DFT results

formula, space group, system, method, result, experiment
NbNi12Al3, No. 123, -, r2SCAN, E_f -0.40 eV atom⁻¹, -
C8H4IO3Re, P212121, -, r2SCAN+rVV10, electric field gradient Vzz at Re 9.73 ×10²¹ V/m²; quadrupole asymmetry parameter for rhenium 0.19; abs(CQ) for Re 457 MHz; highest zero-field quadrupole resonance frequency of the Re nuclei 136 MHz; electric field gradient Vzz at I 126 ×10²¹ V/m²; quadrupole asymmetry parameter for iodine 0.04, -
Sn2Ge3C, P3m1, -, HSE06, compression modulus 74 GPa, -
Cs4InF5, No. 79, -, r2SCAN, lowest q = 0 optical phonon frequency ν_opt (minus sign if imaginary) -74.88 cm⁻¹; average high-frequency dielectric constant 2.643; isotropically averaged refractive index n(λ → ∞) 1.626; optical birefringence (extraordinary minus ordinary) -0.011, -
(0 0 1)-oriented KCeSiS4 surface, No. 11, "K-terminated, with S beneath, from the bulk band edges", r2SCAN+rVV10, surface EA 2.21 eV, -
Mg3RhCu2, P4/mmm, -, optB88-vdW, average volume per atom 15.3 Å³ per atom, -
MgNi2P2, No. 69, -, r2SCAN, N(E) within ~0.4 eV of EF 0.410 states/eV per atom, -
Sr2ScRuO6, No. 14, -, r2SCAN, maximum atomic magnetic moment μ_max 1.54 Bohr magnetons; μ0M 0.00 T; E(lowest non-FM order) − E(FM) -61 meV per magnetic atom, "ordered moment 1.97 μB (for Ru, 3 K, neutron powder diffraction)"